formula & space group & case & method & remark & highest-frequency Γ mode without LO–TO splitting [1/cm] & measured \\
\hline
γ-titanium monoaluminide & P4/mmm & -3% biaxial strain in the (001) plane & PET-OMAD-S (machine-learned potential) & without LO-TO splitting & 301 & - \\
NbO7PSi & P2_1 & - & r²SCAN & without LO-TO splitting & 1277 & - \\
Al2AsP & I-42d & - & GFN1-xTB (tight binding) & without LO-TO splitting & 402 & - \\
NaN3 & R-3m & - & PET-OMAD-S (machine-learned potential) & without LO-TO splitting & 2196 & - \\
2H-stannic sulfide & - & - & PBE+D3(BJ) & without LO-TO splitting & 333 & highest zone-centre phonon 339 cm⁻¹ (single crystal, room-temperature far-infrared reflectivity) \\
WC-type NbN & P-6m2 & - & optB88-vdW & without LO-TO splitting & 508 & - \\
TaNbMo2 & Fm-3m & - & PBEsol & without LO-TO splitting & 249 & - \\
CN3Zr4 & Pm-3m & - & PBEsol & without LO-TO splitting & 548 & - \\